Calculated properties

PET-OMat-S (machine-learned potential) gives SiO₂ [#141] (in the GeO₂ lattice) a lowest Γ-point phonon frequency excluding acoustic modes (imaginary reported as negative) of 111.0 cm^-1.
r2SCAN meta-GGA gives Li2O [Fm-3m] (+2.4% biaxial strain in the (110) plane, other dimensions held) a lowest Γ-point phonon frequency excluding acoustic modes (imaginary reported as negative) of 398.1 cm^-1, an average high-frequency dielectric constant of 2.746 and a directionally averaged long-wavelength refractive index of 1.657. As measured, unstrained Li2O (Fm-3m) has an electronic permittivity of 2.68 (infrared reflectivity) and a refractive index of 1.644 (at 589.3 nm, 293 K).